Computed values

| compound | symmetry | theory | remark | formation energy [eV per atom] | experiment |
|---|---|---|---|---|---|
| C10H9NO | P21 | r2SCAN+rVV10 | - | -0.1 | - |
| Bi2Te2Se | Cm | rVV10 | - | -0.3 | Bi2Te2Se (R-3m): formation enthalpy = -101.6 kJ/mol (powder, 298 K, EMF of concentration cells) |
| Pt4SeS3O16 | Imm2 | SevenNet-0 (machine-learned potential) | doubtful: it relaxed to a cell whose proportions differ from the given one's by over 8% | -0.6 | - |
| sulvanite NbCu3Se4 | P-43m | OFR2 | - | -0.5 | - |
| Rh12La2Si7 | P-6 | r²SCAN | - | -1.0 | - |
| TiZrC | C2/m | PET-OMAD-S (machine-learned potential) | doubtful: this method may have relaxed the cell to another structure than the given one | -0.7 | - |
| Ag3Pt2Y | Imm2 | GGA-PBEsol | - | -0.5 | - |
| Cu4YSi2 | P42/mnm | r²SCAN | - | -0.4 | - |
| PtCo3N | Pm-3m | r²SCAN | - | 0.0 | - |
| Pb2SnSSe2 | P-3m1 | GGA-PBEsol | - | -0.5 | - |
| Na2Te | Fm-3m | GGA-PBE | - | -0.9 | formation enthalpy = -351.3 kJ/mol (298 K) |
| MgCs2Ge3Se8 | P212121 | optB88-vdW | - | -0.7 | - |